DFT results

Within r²SCAN, the (110) face of Pd2OCl2 (I41/amd) is found to have a surface IP of 6.73 eV. Within rev-vdW-DF2, the (001) face of AgSnF7 (P-1) is found to have a surface IP of 9.56 eV. A sheet of HfSe2 (two layers, turned 180°, Se over a deeper Se) was studied in LDA (remark: doubtful), where its IP equals 5.46 eV. Within LDA, a S-for-Se substitution in a sheet of ordered AlTe0.5Se0.5 (1-in-12 replacement) (remark: doubtful) is found to have an IP of 5.52 eV. The (010) surface of orthorhombic ZnGeN2 (Pna21) (9.7 Å film) was studied in PBE, where its surface IP equals 5.98 eV. Within PBE, the (100) surface of NaTaO3 (Cmcm) (3.6 Å film) is found to have a surface IP of 6.48 eV. The (11-20) surface of BeGeAs2 (R3m) (7.6 Å film) was studied in LDA, where its surface IP equals 5.15 eV. Within r²SCAN, an isolated sheet of InSbSeTe2 (biaxially strained in plane by +6%) (remark: doubtful) is found to have an IP of 5.78 eV. The (11-20) surface of Zr2N2S (P63/mmc) (5.4 Å film) was studied in r²SCAN, where its surface IP equals 6.44 eV. Within r²SCAN, the (101) face of PaBr4 (I41/amd) (5.9 Å thick) is found to have a surface IP of 5.51 eV. A (001) surface slab of SrTe (with a thickness of about 13 Å) was studied in LAK, where its IP equals 4.79 eV. The (110) face of chalcopyrite CuInSe2 (6.1 Å thick) was studied in r²SCAN, where its surface IP equals 5.32 eV. Experimentally, CuInSe2 (I-42d) has a surface ionisation energy of 5.65 eV (single crystal, (011) face, photoelectron spectroscopy). The (11-20) face of ferroelectric LiNbO3 (R3c) (10.3 Å thick) was studied in vdW-DF-cx, where its surface IP equals 6.89 eV. The (11-20) surface of ScAlO3 (R3c) (10.2 Å film) was studied in PBE, where its surface IP equals 6.67 eV. Within PBEsol, the (100) face of PaSb2 (P4/nmm) (8.6 Å thick) is found to have a surface IP of 4.35 eV. An isolated sheet of Bi2Te3 (two monolayers stacked with a 180° twist, tellurium above bismuth) was studied in HSE06, where its IP equals 5.23 eV.